DFT results

formula & symmetry & method & vibrational entropy (50 K) [J/(mol K)] & vibrational entropy (100 K) [J/(mol K)] & vibrational entropy (200 K) [J/(mol K)] & vibrational entropy (298 K) [J/(mol K)] & vibrational entropy (600 K) [J/(mol K)] & vibrational entropy (1000 K) [J/(mol K)] & experiment \\
\hline
L12 lanthanum tristannide (LaSn3) & Pm3̄m & r2SCAN meta-GGA & 44.0 & 97.6 & 162.0 & 201.2 & 270.4 & 321.2 & - \\
Bi8 Te9 & R3̄m & r2SCAN+rVV10 & 197 & 427 & 702 & 869 & 1163 & 1379 & standard entropy 896.9 J/(mol K) (powder, 298 K, EMF of concentration cells) \\
Ir1 S6 Sb3 & P2₁/m & r2SCAN+rVV10 & 45 & 114 & 235 & 322 & 488 & 614 & - \\
Li₂GeF₆ (lithium hexafluorogermanate) & P321 & r2SCAN meta-GGA & 10.8 & 41.4 & 115.2 & 179.1 & 317.7 & 427.5 & - \\
Mg2 O3 V1 & Immm & r2SCAN+U & 1.2 & 10.2 & 48.0 & 87.6 & 177.0 & 250.2 & - \\
hexagonal perovskite Ba₅Nb₄O₁₅ & - & r2SCAN meta-GGA & 48 & 168 & 394 & 571 & 941 & 1236 & - \\
Cd1 N2 Si1 & Pna2₁ & r2SCAN meta-GGA & 4.8 & 17.6 & 43.2 & 66.0 & 120.8 & 167.6 & - \\
K3 P2 Sc1 & Ibam & r2SCAN+rVV10 & 30.0 & 83.4 & 164.4 & 219.6 & 320.4 & 396.6 & - \\
alpha-TiAu & - & r2SCAN meta-GGA & 9.0 & 25.8 & 52.6 & 70.6 & 104.4 & 129.6 & - \\
ordered Zr₀.₅Ti₀.₅S₂ & P2/m & r2SCAN+rVV10 & 7.5 & 24.0 & 57.3 & 82.8 & 132.0 & 169.8 & - \\
Ba3 Co3 O14 P2 Te1 & P321 & r2SCAN+U & 53 & 161 & 352 & 504 & 837 & 1111 & - \\
NaBa2IO6 & Fm-3m & r2SCAN meta-GGA & 23 & 75 & 167 & 240 & 392 & 514 & - \\